r²SCAN+U run on Ni4Ca3O8 in No. 166 finished: atomic volume = 11.3 Å^3/atom
r²SCAN+D3(BJ) run on antifluorite potassium sulfide, at a pressure of 8 GPa finished: atomic volume = 26.2 Å^3/atom; vs experimental value: K2S (Fm-3m) at ambient pressure: volume 33.65 Å³/atom (diffraction)